DFT results

- WMnN2 (R3m): r2SCAN meta-GGA mass density 10.94 g cm⁻³, atomisation energy per atom 5.82 eV/atom
- Li2La2Ti3O10 (I4/mmm): r2SCAN+U net magnetization 0.00 μ_B/atom
- AlRhTm (Pnma), (101) face: learned potential, on a structure that it relaxed and DFT didn't machine-learning force field (MLFF) adsorption energy ΔE_ads of H at a geometry relaxed only with the MLFF -0.55 eV, ML-potential ΔE_ads(CH3) on the ML-relaxed, not DFT-relaxed, structure 0.30 eV, machine-learning force field (MLFF) ΔE_ads(H) − ΔE_ads(CH3) after MLFF relaxation with no DFT refinement -0.85 eV
- Sn2PtPdSe2 (P2_1): r2SCAN+rVV10 wavenumber of the softest optical phonon 79 1/cm, highest Γ-point phonon frequency including LO–TO splitting 221 1/cm
- 1T-FeI2: r2SCAN+U+rVV10 mass density 5.31 g cm⁻³, ΔE vs. competing phases -197 meV atom⁻¹; vs measured: density 5.315 g/cm³
- Tl2O, sheet, two layers, parallel, Tl over O: DFT (PBEsol) interlayer binding energy E_b of the two sheets 0.171 J m⁻²
- Sm2SrO4 (Pnma): HSE06 hybrid DFT (remark: 4f levels left out) calculated direct band gap 5.00 eV
- InGaAl4P6 (P3m1): PBE0@PBE calculated band gap 2.48 eV
- Ca2Li3SbO6 (C2/m): r2SCAN+rVV10 mass density 3.86 g cm⁻³, ΔE vs. competing phases 29 meV atom⁻¹, atomisation energy per atom 4.87 eV/atom
- ZrWRe (Imma): linear response in PBEsol electron-phonon coupling parameter λ_el-ph 0.47
- TiAlCdGdO6 (P2_1): r2SCAN+U mass density 6.82 g cm⁻³, ΔE vs. competing phases 3 meV atom⁻¹
- covellite CuS (P63/mmc): r2SCAN+rVV10 mass density 4.80 g cm⁻³, atomisation energy per atom 3.89 eV/atom, total DOS at the Fermi energy 0.27 per eV per atom; vs measured: density 4.8 g/cm³ (covellite), cohesive energy 668 kJ/mol (heats of formation)
- CdTlLiO3 (Imm2): r2SCAN meta-GGA mass density 8.32 g cm⁻³, atomisation energy per atom 3.45 eV/atom
- zinc-blende GaN (F-43m), (110) face, d_slab = 11.3 Å: DFT (PBE) valence band maximum below the vacuum level 5.73 eV; vs measured: GaN (P63mc): surface ionisation energy 7.5 eV (p-type; sum of electron affinity and band gap)
- TaCsSeF4 (P4): r2SCAN+rVV10 mean atomic volume 21.9 A^3/atom
- BiLiSb2 (Cmmm): r2SCAN+rVV10 mass density 7.23 g cm⁻³, atomisation energy per atom 2.62 eV/atom, total DOS at the Fermi energy 0.406 per eV per atom
- AlCoSe2 (I-42d): r2SCAN meta-GGA mass density 4.66 g cm⁻³, ΔE vs. competing phases 127 meV atom⁻¹, atomisation energy per atom 3.92 eV/atom
- SiGe (P-6m2): HSE06@PBE calculated band gap 0.89 eV; vs measured: Si0.5Ge0.5 (alloy, amorphous): optical gap 1.43 eV (film, hydrogenated a-Si,Ge:H, about 50 at.% Ge, magnetron sputtered, Tauc plot)
- Ir3Zr3Hf2N (P4/mmm): r2SCAN meta-GGA mass density 13.28 g cm⁻³, ΔE vs. competing phases 111 meV atom⁻¹, atomisation energy per atom 7.29 eV/atom, total DOS at the Fermi energy 0.52 per eV per atom
- oldhamite (CaS): r2SCAN meta-GGA mass density 2.59 g cm⁻³, ΔE vs. competing phases -399 meV atom⁻¹, atomisation energy per atom 4.98 eV/atom; vs measured: density 2.59 g/cm³ (oldhamite, calculated from X-ray cell), cohesive energy 4.85 eV per atom (rock-salt)
- SmRh2Ge2 (I4/mmm): r2SCAN meta-GGA mass density 9.37 g cm⁻³, ΔE vs. competing phases -71 meV atom⁻¹, total DOS at the Fermi energy 0.52 per eV per atom
- AlGa2P2Sb (Cm): DFT (PBEsol) (remark: doubtful) total (electronic + ionic) dielectric constant 13.9
- Al5Zn3Au4 (P-43m): r2SCAN, for the best-conducting or the mean polarisation first plasmon energy E_p (best-conducting or mean polarisation) 2.81 eV
- NaCl-type SrS, ε = +3% along [001], all other strain components zero: DFT (PBEsol) calculated band gap 2.34 eV; vs measured: unstrained SrS (Fm-3m): band gap 4.1 eV
- AuCu3Sn4 (P-3m1), (10-10) surface, 3.6 Å film: SevenNet-l3i5 (machine-learned potential) surface energy γ 0.43 J m⁻²
- AgAuF4 (I4/mcm): rev-vdW-DF2 mass density 7.02 g cm⁻³, ΔE vs. competing phases -69 meV atom⁻¹
- Na2Al2O7B2 (P-31c): HSE06 hybrid DFT calculated direct band gap 6.14 eV
- tetragonal TbO2H: HSE06 hybrid DFT (remark: 4f levels left out) calculated direct band gap 6.74 eV
- ZB GaAs, -2.4% uniaxial deformation along [110]: HSE06@PBE calculated direct band gap 1.057 eV; vs measured: unstrained GaAs (zincblende, F-43m): band gap 1.42 eV (300 K, spectroscopic ellipsometry)
- Pd2Ta (Immm): r2SCAN meta-GGA net magnetization 0.00 μ_B/atom
- AlNiCe (P-62m): DFT (PBE) bulk modulus K 90 GPa
- VLiCs2Cl6 (P-3m1): r2SCAN+U+rVV10 mass density 3.37 g cm⁻³, ΔE vs. competing phases -41 meV atom⁻¹